NaPuMoO8S in I-4, #82 by r2SCAN+U -> ΔHf -2.33 eV per atom
Cs2SiS3 in C2/m, #12 by r2SCAN+rVV10 -> ΔHf -1.35 eV per atom
Ta6S in C2/c by r2SCAN -> ΔHf -0.32 eV per atom
PbCdUO6 (lead cadmium uranium oxide) in Cmmm, #65 by HSEsol -> ΔHf -1.99 eV per atom
LaBN2 in P-1, #2 by r2SCAN+rVV10 -> ΔHf -1.62 eV per atom
Fe3Al (triiron aluminide) in Pm-3n, #223 by r2SCAN -> ΔHf -0.11 eV per atom [measured: Fe3Al (Fm-3m): formation enthalpy -78 kJ/mol (assessed experimental data)]
FeCo4Pt5 in Pmmm by r2SCAN -> ΔHf -0.18 eV per atom
K2AgF4 in Cmce by r2SCAN -> ΔHf -2.30 eV per atom
BF6P in P2_1/c, #14 by r2SCAN+rVV10 -> ΔHf -2.75 eV per atom
KHgScCl6 in P-31c by r2SCAN+rVV10 -> ΔHf -1.90 eV per atom
Gd3Bi0.5Sb0.5O3 in C2/m, #12, random substitutional alloy by r2SCAN -> ΔHf -3.00 eV per atom
Remeika phase Sn13Ir4Nd3 in Pm-3n, #223 by r2SCAN -> ΔHf -0.52 eV per atom
Ti2Ag in I4/mmm by MS2 -> ΔHf -0.08 eV per atom [measured: formation enthalpy -0.02384 eV/atom (powder, direct synthesis calorimetry)]
BSi2Sb in I-42d by HSE06 (remark: doubtful: it includes the strain energy of another functional's geometry) -> ΔHf 0.12 eV per atom
PuRuB4 (plutonium ruthenium boride) in Cmmm, #65 by PET-OMat-S (machine-learned potential) (remark: not the ground state) -> ΔHf -0.55 eV per atom
ZrTa2C (zirconium tantalum carbide) in Cmmm, #65 by vdW-DF-cx -> ΔHf -0.47 eV per atom
Ti-Fe-Rh compound Ti4Fe3Rh in P4/mmm, #123 by r2SCAN -> ΔHf -0.39 eV per atom
Zr5CSb3 in Pnma, #62 by r2SCAN -> ΔHf -0.69 eV per atom
Ba4Fe4MoO32S7 in P1, #1 by r2SCAN+U -> ΔHf -2.09 eV per atom
Mg-Pt-Al compound Mg2PtAl in P6_3/mmc, #194 by r2SCAN -> ΔHf -0.76 eV per atom
Fe2CsP6O18 in C2/m, #12 by r2SCAN+U -> ΔHf -2.35 eV per atom
K2LiAgSe2 (potassium lithium silver selenide) in Ibam, #72 by r2SCAN+rVV10 -> ΔHf -1.10 eV per atom
Ti-Mn-Pt compound Ti4Mn3Pt in Pmmm, #47 by r2SCAN -> ΔHf -0.37 eV per atom
Ag-Sn compound Ag2Sn3 in P6_3/mmc, #194 by LDA (remark: doubtful: it includes the strain energy of another functional's geometry) -> ΔHf 0.04 eV per atom